First-principles data

When iron platinum (001) [P4/mmm] on a copper gallium oxide (01-12) [R-3m] substrate is calculated with r2SCAN+rVV10 (remark: this method failed a lab check: work of separation), the W_sep is 1.77 J m-2.

When HgGa2O4 [Pnma] is calculated with r2SCAN, the volume is 11.8 Å^3/atom.

We ran HSE06 on C8H19NO8 [P-1] and found that its calculated band gap is 6.54 eV.

We ran r2SCAN on Y3Co2Ge3 [Cmcm] and found that its Ge a-axis RMS displacement at 298 K is 0.069 angstrom, its RMS atomic displacement (Ge, b axis, 298 K) is 0.083 angstrom and its rms displacement of Ge along c at 298 K is 0.076 angstrom.

When Tl2BiInCl6 [R3] is calculated with r2SCAN+rVV10, the energy offset between the first and second valence bands is 1.34 eV.

We ran r2SCAN on alpha-diantimony tritelluride and found that its orientation-averaged shear modulus G is 14.6 GPa, its polycrystalline elastic modulus E is 35.6 GPa, its polycrystalline Poisson's ratio ν is 0.222, its C11 is 68.4 GPa, its C12 is 16.9 GPa and its C13 is 10.6 GPa. In experiments on it, the shear modulus is 18 GPa (polycrystal, 300 K, resonant ultrasound) and the Young's modulus is 45 GPa (polycrystal, 300 K, resonant ultrasound).

We ran r2SCAN on V3Cr5Ag2 [P4/nmm] and found that its volume is 14.0 Å^3/atom.

We ran r2SCAN on CuAuF6 [P21/c] and found that its effective valence band density of states (300 K) is 3.6e+19 cm⁻³, its separation of the two highest valence bands in the VBM spin channel is 0.00 eV and its magnitude of the VBM offset between spin channels is 1.17 eV.

When Sr2FeHfO6 [Fm-3m] is calculated with r2SCAN+U, the ⟨q_Bader⟩(Sr) is 1.64 e, the ⟨q_Bader⟩(Fe) is 2.00 e, the ⟨q_Bader⟩(Hf) is 2.62 e and the ⟨q_Bader⟩(O) is -1.32 e.

We ran r2SCAN on Ba2Ir3As4 [Fmmm] and found that its As quadrupolar coupling magnitude is 102 MHz and its position of the highest-frequency peak in the arsenic NQR spectrum is 50.9 MHz.

When Ag2CdZrS4 [I-42m] (-1% biaxial strain parallel to (100)) is calculated with r2SCAN (remark: without LO-TO splitting), the top zone-centre optical mode is 363 1/cm.

When NiClF3 [P1] is calculated with r2SCAN+U+rVV10 shifted to the HSE06 gap, the calculated blueshift of the absorption onset from the bandgap is 0.04 eV, the E_onset (direct absorption, α = 10/μm) is 1.07 eV and the theoretical maximum power conversion efficiency of a 0.5 μm thick solar cell from direct absorption is 30.5 %.